Calculated properties

## monoclinic C10H28ClN5O11S in C2, No. 5
r2SCAN+rVV10 results
C46: 2.6 GPa

## Ru2GeP in P21/c
r²SCAN results
CIELAB lightness: 73
CIE 1976 a* coordinate: 0.00
color parameter b*: -2
chroma (C*_ab): 2

## Cr2Ir in Cmcm, +1.12% shear strain between [100] and [010]
PET-OMat-S (machine-learned potential) results
strain energy E_s: 0.595 meV/atom
shear component of the stress tensor: 1.353 GPa

## P42/mnm MgF2(100)/Fm-3m Ag(100)
r2SCAN+rVV10 results
remark: this method missed its lab check
film electronic permittivity (out-of-plane): 1.96

## rhombohedral Ca2Ni6SiC in R-3m, No. 166
MACE-MPA-0 (machine-learned potential) results
remark: without LO-TO splitting
highest Γ-point phonon frequency: 558 1/cm

## tetragonal Ti2CrCoPt2Al2 in P-4m2, No. 115
r²SCAN results
calculated E_g: 0.0 eV

## hexagonal sodium hexafluorotitanate (Na2TiF6) in P-62m, No. 189
r²SCAN results
lowest zone-center optical phonon frequency (negative if imaginary): 79.16 1/cm
⟨ε_∞⟩: 2.661
polarization-averaged long-wavelength refractive index: 1.631
birefringence (n_e − n_o): 0.130
measured: Na2TiF6 (P321): refractive index 1.412 (at 589 nm, least principal value)

## monoclinic BaIn2O4 in P21/m, No. 11
r²SCAN results
average Bader volume of Ba: 25.5 Å³
average Bader volume of In: 11.9 Å³
average Bader volume of O: 15.2 Å³

## RbK2VSe4 in I-42m
r2SCAN+rVV10 results
Se-site V_zz: 5.26 ×10²¹ V/m²
(V_xx − V_yy)/V_zz at the Se site: 0.04

## monoclinic C8H16N4S2 in C2/c, No. 15
r2SCAN+rVV10 shifted to the HSE06 gap results
n(0): 1.76
optical dielectric constant: 3.11
n at 589 nm: 1.82
birefringence in the long-wavelength limit: 0.254
birefringence Δn at 589 nm: 0.318
direct optical absorption onset E_onset at 1 μm⁻¹: 2.70 eV

## tetragonal niobium tetrafluoride (NbF4) in I4/mmm, No. 139
r2SCAN+rVV10 results
average Bader volume of Nb: 10.3 Å³
average Bader volume of F: 13.8 Å³

## monoclinic CsTa(PO4)2 in C2/m, No. 12
r²SCAN results
optical dielectric constant: 2.79
ionic dielectric constant: 5.83
index of refraction (n): 1.67
optical birefringence: 0.088
optical reflectivity at photon energies below E_g: 0.063
optical polarizability: 18.1 Å³ per formula unit

## monoclinic Cs2K2RuO4 in C2/m, No. 12, recoil-free γ-ray resonance absorption by ruthenium-99
r²SCAN results
Ru isomer shift δ (vs. Ru metal): 0.36 mm/s
Mössbauer quadrupole coupling of ruthenium: 0.07 mm/s
Ru-site V_zz: 0.95 ×10²¹ V/m²
(V_xx − V_yy)/V_zz at the Ru site: 0.99

## R-3 ZnSnF6(01-12) on Fm-3m CaF2(110)
r2SCAN+rVV10 results
interfacial work of separation: 0.266 J/m²
shortest nearest-neighbour distance across the interface: 2.34 Å
interface dipole barrier: -0.195 eV

## AgScS2 in P3m1
HSE06 results
calculated E_g: 2.6 eV

## 1T-tantalum carbosulfide, 2D slab, 2-layer slab
HSE06+D3(BJ) results
remark: doubtful
WF: 5.6 eV

## orthorhombic ZrV2C in Cmcm, No. 63, (010)-plane biaxial strain: -1.2%
v2-sregTM results
density of states N(E) averaged over approximately E_F ± 0.2 eV: 0.732 states/eV per atom

## tetragonal Mg4In3Cd in P4/mmm, No. 123
PET-OMat-S (machine-learned potential) results
remark: doubtful: it relaxed to a cell whose proportions differ from the given one's by over 8%
second-order elastic constant C44: 11.11 GPa
Poisson's ratio (Voigt–Reuss–Hill average): 0.376
polycrystalline longitudinal sound velocity: 3.323 km/s
transverse elastic wave velocity in the polycrystal: 1.481 km/s
θ_D from the mean sound velocity: 174.6 K

## B31 rhodium silicide
r²SCAN results
mean phonon frequency ⟨ω⟩ for Rh atoms: 175 1/cm
mean phonon frequency ⟨ω⟩ for Si atoms: 325 1/cm

## rhombohedral CaPdF6 in R-3, No. 148
r²SCAN results
first-order pressure coefficient of the electronic gap: -10.9 meV/GPa
calculated band gap volume deformation potential: 0.21 eV
calculated change in the smallest direct energy gap per unit volumetric strain: -0.27 eV
bulk modulus B: 19.5 GPa

## monoclinic Fe2Pt3Ni3 in Cm, No. 8
PBEsol results
formation energy from the elements: 0.0 eV/atom

## tetragonal TiTaMn2 in P4/mmm, No. 123
r²SCAN results
free-carrier plasma energy without interband screening: 5.47 eV
energy of the lowest plasmon mode: 10.79 eV
α_s (opaque sample): 44 %
visible light transmittance of a 10 nm film: 14 %
spectral width of the hyperbolic regime: 0.00 eV
mean interband ε″ (800–2500 nm): 17

## Im-3m Nb(110)/I-42d ZnSiAs2(101)
r2SCAN+rVV10 results
shortest nearest-neighbour distance across the interface: 2.56 Å
interface dipole barrier: 0.23 eV

## tetragonal CrGeMoO6 in P42nm, No. 102
r2SCAN+U results
bulk modulus divided by modulus of rigidity: 1.92
longitudinal sound velocity v_L: 8.56 km/s
transverse sound velocity: 4.75 km/s
mean sound speed: 5.29 km/s
Debye temperature θ_D: 727 K
κ_min: 2.1 W/(m·K)

## tetragonal TmFe2B2 in I4/mmm, No. 139
r²SCAN results
Fe-site V_zz: -1.49 ×10²¹ V/m²
(V_xx − V_yy)/V_zz at the Fe site: 0.00
B-site V_zz: 0.19 ×10²¹ V/m²
(V_xx − V_yy)/V_zz at the B site: 0.00
magnitude of the B quadrupole coupling constant: 0.186 MHz
highest-frequency B NQR line: 0.093 MHz

## Sn2Se3S in Pmn21
r2SCAN+rVV10 shifted to the HSE06 gap results
a-axis refractive index at 589 nm: 3.44
n (E ∥ b, λ = 589 nm): 3.42
refractive index along the c axis at 589 nm: 3.68

## perovskite gadolinium chromite, (100) slab
r2SCAN+U results
specific surface energy: 1.7 J/m²

## SrCuZn3 in Cmcm
r²SCAN results
Drude plasma frequency: 5.07 eV
v_F,rms: 6.19 ×10⁵ m/s
ρ_0 × λ: 13.3 ×10⁻¹⁶ Ω m²
ω_p,min: 4.42 eV
maximum Drude plasma frequency: 5.51 eV
resistivity × MFP along the best axis: 11.5 ×10⁻¹⁶ Ω m²

## tetragonal ZrCo2P2 in I4/mmm, No. 139
MACE-MPA-0 (machine-learned potential) results
lowest zone-center optical phonon frequency (negative if imaginary): 112.2 1/cm

## 2H-tungsten diselenide, Co_W
HSE06 results
acceptor ionization energy (0/−): 0.71 eV
trap depth E_c − E_t (0/−): 0.81 eV
trap level E_t − E_v (−/2−): 0.99 eV
trap depth E_c − E_t (−/2−): 0.53 eV

## YI3 in R-3
r2SCAN+rVV10 results
ΔE_hull: 0.0 meV/atom
atomisation energy per atom: 3.80 eV/atom
density: 4.62 g/cc
E_form (SOC): -1.604 eV/atom
measured: cohesive energy 3.46 eV per atom (heats of formation), density 4.62 g/cm³ (trigonal), formation enthalpy -598 kJ/mol (298 K)

## tetragonal Sc2Ni2Sn in P4/mbm, No. 127
r²SCAN results
cell volume per atom: 17 Å³/atom
measured: volume 17.00 Å³/atom (diffraction)